First-principles data

La2SnSb in Cmcm | r²SCAN+rVV10 | bulk modulus: 58 GPa
NbRuCuAl in F-43m, No. 216 | PBEsol | bulk modulus: 203 GPa
La8Sn3Bi3 in C2, No. 5 | r²SCAN+rVV10 | bulk modulus: 52 GPa
RuN2 in Pnnm | r2SCAN | bulk modulus: 311 GPa [experimental value: bulk modulus = 330 GPa (equation of state)]